r2SCAN gives tetragonal Cu3Ni12Cr in P4/mmm a formation energy of 0.04 eV per atom.
r2SCAN gives LaNi3In6 in Pmmn a states at the Fermi level of 0.42 per eV per atom.
r²SCAN+U gives hexagonal SnMn3O8 in P6_3mc (at 600 K) a lattice thermal conductivity (a) of 13 W/(m K), a lattice thermal conductivity (b) of 13 W/(m K) and a lattice thermal conductivity (c) of 9.6 W/(m K).
HSE06 predicts that the In0.5Ga0.5P-on-GaAs(001) heterointerface has a valence band offset (In0.5Ga0.5P less GaAs) of -0.27 eV and a conduction band offset (In0.5Ga0.5P less GaAs) of 0.16 eV.
r2SCAN gives monoclinic Ti2BaF10 in C2/c a strongest infrared line of 610 cm-1, a strongest infrared line's intensity of 1124 km/mol, a total infrared intensity of 5705 km/mol and a highest polar longitudinal frequency of 740 cm-1.
r2SCAN predicts that tetragonal InCo2Y3 in P4/mmm has a unscreened plasma energy of free electrons of 3.77 eV, a least unscreened plasma energy over polarisations of 3.04 eV, a lowest plasmon of 12.59 eV, a sunlight absorbed by an opaque piece of 50 %, a daylight through a 10 nm film of 24 % and a width of hyperbolic range of 0.00 eV.
r²SCAN+rVV10 with HSE06 band edges gives a GaS/ZrNCl van der Waals heterostructure an electron barrier from the lower sheet into the upper of 1.02 eV.
r²SCAN+rVV10 shifted to the HSE06 gap gives triclinic PtPbKBr6 in P1 a calculated onset above band gap of 0.20 eV, a direct absorption at 589 nm of 1.5 per μm and an efficiency of an ideal solar cell 0.5 μm thick by direct absorption of 20.7 %.
Experimentally, CaAu2Si2 (I4/mmm) has a volume of 18.70 Å³/atom (diffraction). PBEsol predicts that CaAu2Si2 in Fmmm has a volume of 18.7 Å³ per atom.
r²SCAN+rVV10 predicts that tetragonal GaBe2CuTe4 in I-42m has an electrons per atom (filled shells, Cu 3d) of 9.8, a band centre from the valence band top (filled shells, Cu 3d) of -2.14 eV, an electrons per atom (filled shells, Ga 4s) of 1.2, a band centre from the valence band top (filled shells, Ga 4s) of -7.36 eV, an electrons per atom (filled shells, Ga 4p) of 1.9 and an electrons per atom (filled shells, Te 5s) of 1.6.
r2SCAN gives hexagonal Ga2Cu3Dy in P6/mmm an absorption of a small sphere in water (400 to 700 nm) of 21 μm²/μm³ and an absorption of a small sphere in water (700 to 1350 nm) of 6.2 μm²/μm³.
r2SCAN predicts that orthorhombic TiSc2O5 in Cmc2_1 has an elastic constant (C11) of 288 GPa, an elastic constant (C12) of 144 GPa, an elastic constant (C13) of 110 GPa, an elastic constant (C22) of 293 GPa, an elastic constant (C23) of 96.7 GPa and an elastic constant (C33) of 282 GPa.
r2SCAN predicts that orthorhombic Rh4Ni3W in Pmma has a field gradient Vzz (W) of 3.19 ×10²¹ V/m² and a field gradient's asymmetry (W) of 0.69.
r2SCAN gives orthorhombic Bi2MgBa2 (100) in Cmc2_1 (7.5 Å film) a surface energy of 0.69 J/m².
PET-OMAD-S (machine-learned potential) gives tetragonal Ga5PdLa in P4/mmm a lowest optical phonon at the zone centre (negative if imaginary) of 55.99 cm⁻¹.
r2SCAN predicts that Sb migration by the interstitial mechanism in GaN (wurtzite, charge -1) (remark: In r2SCAN a form with the displaced host atom further from the guest, or the host further rearranged, lies up to 0.3 eV below the lowest compact form; this method missed its lab check) has a migration barrier (within the (0 0 1) plane) of 2.16 eV.